Calculated properties

At the r2SCAN+rVV10 level, P63/mmc Ru(10-10) on I-42d CuGaSe2(101) (remark: this method failed a lab check: work of separation) shows a separation work of 2.43 J/m2. At the r²SCAN level, MgGa2SiN4 (I-42m, no. 121) (T = 600 K) shows a phononic part of the thermal conductivity of 36 W m⁻¹ K⁻¹, an isotopically pure κ_ph of 37 W m⁻¹ K⁻¹, a lattice thermal conductivity κ_L for 100 nm grains of 17 W m⁻¹ K⁻¹, a lattice component of thermal diffusivity of 11 mm²/s, a constant-volume volumetric heat capacity ρc_v of 3.34 MJ/(m³ K) and a specific-heat-weighted anharmonic phonon linewidth in percent of frequency of 0.90. According to r²SCAN, the 99Ru Mössbauer spectrum of NaRuO2 (C2/m, no. 12) has a Ru Mössbauer isomer shift with respect to ruthenium metal of -0.61 mm/s, an e²qQ for Ru of 0.68 mm/s, a zz component of the Ru electric-field-gradient tensor in its principal axis system of 8.73 ×10²¹ V/m² and an asymmetry parameter of the electric field gradient at Ru of 0.56. At the r2SCAN+SOC level, UCdO4 (R-3m, no. 166) shows a calculated band gap of 2.1 eV. At the r2SCAN+rVV10 level, amorphous Si oxynitride with 19% N (remark: a learned potential made the glass) shows a mass density ρ_m of 2.47 g cm⁻³. According to r2SCAN+SOC, electrons in CuAlGeSe4 (I-4, no. 82) has a (S²σ/τ)_max at room temperature of 9.6 ×10¹⁰ W/(m K² s), a (S²σ/τ)_max at T = 600 K of 26 ×10¹⁰ W/(m K² s) and a (S²σ/τ)_max at T = 900 K of 40 ×10¹⁰ W/(m K² s). At the BEEF-vdW level, TaSe2 (C2/m, no. 12) shows an atomic volume of 23 Å³ per atom. Experiment gives TaSe2 (P63/mmc) a volume of 21.67 Å³/atom (diffraction). According to r2SCAN+rVV10, PbSb2O6-type CaSb2O6 (P-31m) has an atomic volume of 13 Å³ per atom. In experiments on it, the volume is 13.27 Å³/atom (294 K, diffraction). According to r2SCAN+rVV10, Rb3Mg2SnBr9 (P-3m1) has an average net Bader charge per Rb atom of 0.89 e, an average net Bader charge per Mg atom of 1.71 e, an average net Bader charge per Sn atom of 1.24 e and an average net Bader charge per Br atom of -0.81 e. At the r²SCAN level, BaCaPd2As2 (P-3m1) shows an ε_1 at 633 nm of 2.3 and an imaginary relative permittivity (2nk) at 633 nm of 7.0. At the r²SCAN level, Cs2PtF6 (P-3m1) shows a single-crystal elastic constant C11 of 47.4 GPa, a single-crystal elastic constant C12 of 20.0 GPa, a single-crystal elastic constant C13 of 16.2 GPa, a single-crystal elastic constant C33 of 30.8 GPa, a single-crystal elastic constant C44 of 11.7 GPa and a single-crystal elastic constant C14 of -3.6 GPa. At the r²SCAN level, KBe2(BO3)F2 (R32, no. 155) shows a frequency of the most intense Raman mode of 347 cm-1, an area percentage of the strongest Raman peak of 34, a Raman efficiency dS/dΩ of the most intense line of 6.8 ×10⁻⁹ per cm per sr, a combined scattering efficiency of all Raman-active modes of 20 ×10⁻⁹ per cm per sr and a mean optical dielectric constant of 2.15. At the r2SCAN with HSE06 band edges level, Si-site As in BaSiF6 (R-3m, no. 166) (optimal growth conditions for forming the defect) (remark: further charges may be stable) shows a formation energy (charge +1, Fermi level at VBM) of -4.00 eV, a formation energy (charge 0, Fermi level at VBM) of 0.64 eV, a formation energy (charge -1, Fermi level at VBM) of 6.09 eV, a formation energy (charge -2, Fermi level at VBM) of 14.84 eV and a formation energy (charge -3, Fermi level at VBM) of 23.56 eV. At the HISS level, Mg-site Ag in MgAu2F8 (P21/c, no. 14) (1-in-4 replacement) shows a calculated gap between the highest occupied and lowest unoccupied levels of 3.559 eV, a net spin magnetization integrated over the cell of 1 Bohr magnetons and a maximum site-projected spin moment of 0.735 Bohr magnetons. At the r2SCAN+U level, MgMnFeO4 (P4122, no. 91) shows a formation energy per atom of -2.2 eV atom⁻¹. At the HISS level, BaZnCd3 (I4mm, no. 107) shows a lowest q = 0 optical phonon frequency ν_opt (minus sign if imaginary) of 58.28 cm-1.